Simulation summary

LaAgZn<sub>2</sub> (space group Pnma, #62) by r²SCAN+SOC -> calculated band-gap energy 0.00 eV
Li<sub>3</sub>CrF<sub>6</sub> (space group Pna2<sub>1</sub>, #33) by r²SCAN+U -> calculated band-gap energy 4.27 eV
AgAlSeS (space group I2<sub>1</sub>2<sub>1</sub>2<sub>1</sub>, #24) by HSE06 -> calculated band-gap energy 2.71 eV
MgLaNi2Zn2 (space group P-3m1) by PBEsol -> calculated band-gap energy 0.00 eV
K<sub>3</sub>CaHAs<sub>2</sub>O<sub>8</sub> (space group C2/m, #12) by HSE06 -> calculated band-gap energy 5.97 eV
MgFePd<sub>6</sub> (space group P4/mmm, #123) by HSE06 -> calculated band-gap energy 0.00 eV
YCrSb3 (space group Pbcm) by HSE06 -> calculated band-gap energy 0.00 eV
BaSrHfSnO<sub>6</sub> (space group F-43m, #216) by HSE06 -> calculated band-gap energy 5.81 eV
VMnIr<sub>2</sub> (space group P4/mmm, #123) by PBEsol (remark: doubtful) -> calculated band-gap energy 0.00 eV
RbTl<sub>3</sub>Cr<sub>2</sub>Cl<sub>9</sub> (space group P-3m1, #164) by r²SCAN+U+rVV10 -> calculated band-gap energy 0.29 eV
Te<sub>3</sub>Se (space group C2/m, #12) by HSE06 -> calculated band-gap energy 0.00 eV
C<sub>20</sub>H<sub>17</sub>NO (space group P-1, #2) by HSE06 -> calculated band-gap energy 4.04 eV
RbSrFeBr<sub>5</sub> (space group C2/c, #15) by r²SCAN+U+rVV10 -> calculated band-gap energy 2.94 eV
MgPtO<sub>3</sub> (space group Cmcm, #63) by HSE06 -> calculated band-gap energy 3.39 eV
Bi<sub>2</sub>Se<sub>2</sub>Te (space group R3m, #160), two-dimensional crystal, 2 monolayers by rVV10 -> calculated band-gap energy 0.39 eV [experiment: bulk Bi2Se2Te (alloy, R-3m): band gap = 0.25 eV (ARPES at 10-80 K)]
TlHoSe<sub>2</sub> (space group R-3m, #166) by HSE06 (remark: 4f levels left out) -> calculated band-gap energy 1.67 eV
TaNbSi<sub>2</sub>C<sub>4</sub> (space group P3m1, #156), (10-10) in-plane biaxial strain of -1.5% by HSE06 -> calculated band-gap energy 0.00 eV
NaScTi<sub>2</sub>O<sub>6</sub> (space group R3, #146), at the lattice parameters of NaScPb<sub>2</sub>O<sub>6</sub> by DD-r²SCANH -> calculated band-gap energy 5.60 eV
CaS2 (space group Immm) by HSE06 -> calculated band-gap energy 1.28 eV
CaNiCo<sub>2</sub>O<sub>6</sub> (space group Cmcm, #63) by DD-r²SCANH -> calculated band-gap energy 2.65 eV
K<sub>2</sub>SiO<sub>2</sub>S (space group P-1, #2) by HSE06 -> calculated band-gap energy 4.78 eV
CaAuGe (space group P63/mmc), on the lattice of CaPtGe by r²SCAN+SOC -> calculated band-gap energy 0.00 eV
alpha-Ti (space group P63/mmc), +1% uniaxial strain along [11-20] by LDA -> calculated band-gap energy 0.00 eV [experiment: unstrained Ti (P63/mmc): band gap = 0 eV (a metal, no gap)]
In<sub>2</sub>Ga<sub>2</sub>PAs<sub>3</sub> (space group F-43m, #216) by HSE03 -> calculated band-gap energy 0.56 eV
CdZn<sub>2</sub>O<sub>3</sub> (space group P3m1, #156) by SCAN0 -> calculated band-gap energy 2.31 eV
TiMo2 (space group P-3m1), (10-11) surface, 8.9 Å film by MS-B86bl -> calculated band-gap energy 0.00 eV
Ni<sub>8</sub>RuRh<sub>2</sub> (space group C2/m, #12) by HSE06 -> calculated band-gap energy 0.00 eV
InGaAlP<sub>3</sub> (space group Cc, #9) by HSE06 -> calculated band-gap energy 2.32 eV
Ca2Cu5N3 (space group Pmmm) by r²SCAN -> calculated band-gap energy 0.00 eV
Ta<sub>2</sub>VRh (space group P4/mmm, #123) by AM05 -> calculated band-gap energy 0.00 eV
Y<sub>2</sub>ScPt<sub>6</sub>Pd<sub>3</sub> (space group C2/m, #12), (010) in-plane biaxial strain of +1.5% by HISS -> calculated band-gap energy 0.00 eV
KTb(CO<sub>3</sub>)<sub>2</sub> (space group C2/c, #15) by HSE06 (remark: 4f levels left out) -> calculated band-gap energy 6.20 eV